With r2SCAN, we obtain for calcium thiogallate (Fddd, no. 70) a volume of 22.1 Å³/atom. Experimentally, CaGa2S4 (P21/c) has a volume of 22.55 Å³/atom (270 K, diffraction). With r2SCAN, we obtain for AgTaO2(TeO3) (C2/m, no. 12) a volume of 14.9 Å³/atom. Calculations on zirconium(IV) chloride (P2/c, no. 13) with HSE06+D3 yield a volume of 26.9 Å³/atom. In the lab, it shows a volume of 27.82 Å³/atom (diffraction). Calculations on SnGe5Si2 (P3m1, no. 156) (P3m1 order with 40% unlike pairs) with r2SCAN yield a volume of 23.4 Å³/atom. With r2SCAN, we obtain for PuZn2 (Fd-3m, no. 227) a volume of 18.8 Å³/atom. Experimentally, it has a volume of 19.47 Å³/atom (diffraction). With PBEsol, we obtain for rock-salt scandium mononitride (Fm-3m, no. 225) (-1% uniaxial strain along [001]) a volume of 11.1 Å³/atom. Experiment gives unstrained ScN (Fm-3m) a volume of 10.94 Å³/atom (diffraction). Calculations on B11 ZrAg (P4/nmm, no. 129) (at 6 GPa) with MACE-MPA-0 (machine-learned potential) yield a volume of 19.1 Å³/atom. When ZrAg (P4/nmm) at ambient pressure is measured, the volume is 19.85 Å³/atom (diffraction). Calculations on BaPbTi2O6 (Pmm2) with PBEsol yield a volume of 12.6 Å³/atom. With r2SCAN+rVV10, we obtain for ThRuSi3 (I4mm, no. 107) a volume of 17.6 Å³/atom. With HSE06, we obtain for calcite CaCO3 (R-3c) a volume of 12.4 Å³/atom. When CaCO3 (R-3c) is measured, the volume is 12.27 Å³/atom (diffraction). Calculations on MgZnSn (F-43m) with r2SCAN yield a volume of 21.6 Å³/atom. Calculations on cadmium telluride (Cmc2_1, no. 36) with bond-order (force field) yield a volume of 34.1 Å³/atom. As measured, CdTe (F-43m) has a volume of 34.01 Å³/atom (diffraction).